Computed values

At the r2SCAN, quasi-harmonic to first order, at constant pressure, with the electrons' part, if any level, Al2(CN2)3 (R-3c, no. 167) shows a heat capacity at constant pressure at 300 K by r2SCAN of 163 J/(mol K).
At the r2SCAN+rVV10, quasi-harmonic to first order, at constant pressure, with the electrons' part, if any level, chalcopyrite CuAlSe2 (I-42d) shows a heat capacity at constant pressure at 300 K by r2SCAN of 92.4 J/(mol K).
According to r2SCAN+rVV10, quasi-harmonic to first order, at constant pressure, with the electrons' part, if any, La3AlO (Pm-3m, no. 221) has a heat capacity at constant pressure at 300 K by r2SCAN of 120.0 J/(mol K).
At the r2SCAN, quasi-harmonic to first order, at constant pressure, with the electrons' part, if any level, YC (Fm-3m, no. 225) shows a heat capacity at constant pressure at 300 K by r2SCAN of 45.4 J/(mol K).
According to r2SCAN, quasi-harmonic to first order, at constant pressure, with the electrons' part, if any, Sc2Si (Pnma, no. 62) has a heat capacity at constant pressure at 300 K by r2SCAN of 70.5 J/(mol K).
According to r2SCAN, quasi-harmonic to first order, at constant pressure, with the electrons' part, if any, Sc16RuGa6Al9 (Fm-3m) has a heat capacity at constant pressure at 300 K by r2SCAN of 758 J/(mol K).
At the r2SCAN+rVV10, quasi-harmonic to first order, at constant pressure, with the electrons' part, if any level, Nb3Te4S2 (C2/m, no. 12) shows a heat capacity at constant pressure at 300 K by r2SCAN of 215.1 J/(mol K).
According to r2SCAN, quasi-harmonic to first order, at constant pressure, with the electrons' part, if any, NaSrCu (Cmcm, no. 63) has a heat capacity at constant pressure at 300 K by r2SCAN of 76.2 J/(mol K).
At the r2SCAN, quasi-harmonic to first order, at constant pressure, with the electrons' part, if any level, MnNi4Al3 (Im-3m, no. 229) shows a heat capacity at constant pressure at 300 K by r2SCAN of 185.6 J/(mol K).
When TaC (Fm-3m) is measured, the heat capacity is 8.79 cal/(mol K) (298 K). At the r2SCAN, quasi-harmonic to first order, at constant pressure, with the electrons' part, if any level, B1 TaC shows a heat capacity at constant pressure at 300 K by r2SCAN of 38.0 J/(mol K).
Experimentally, CaMg2 (P63/mmc) has a heat capacity of 74.31 J/(mol K) (polycrystal, 298.15 K, drop calorimetry). At the r2SCAN, quasi-harmonic to first order, at constant pressure, with the electrons' part, if any level, CaMg2 (Fd-3m, no. 227) shows a heat capacity at constant pressure at 300 K by r2SCAN of 74.1 J/(mol K).
According to r2SCAN, quasi-harmonic to first order, at constant pressure, with the electrons' part, if any, HfTa3O6 (R-3, no. 148) has a heat capacity at constant pressure at 300 K by r2SCAN of 195 J/(mol K).
According to r2SCAN+rVV10, quasi-harmonic to first order, at constant pressure, with the electrons' part, if any, CuGeAsTe (R3m, no. 160) has a heat capacity at constant pressure at 300 K by r2SCAN of 96.4 J/(mol K).
At the r2SCAN, quasi-harmonic to first order, at constant pressure, with the electrons' part, if any level, Na3Li3Fe2F12 (Ia-3d) shows a heat capacity at constant pressure at 300 K by r2SCAN of 432 J/(mol K).
At the r2SCAN, quasi-harmonic to first order, at constant pressure, with the electrons' part, if any level, Sc6RhN4 (I4/mmm, no. 139) shows a heat capacity at constant pressure at 300 K by r2SCAN of 227 J/(mol K).
According to r2SCAN, quasi-harmonic to first order, at constant pressure, with the electrons' part, if any, Mg3Ta6O11 (P-3m1) has a heat capacity at constant pressure at 300 K by r2SCAN of 388 J/(mol K).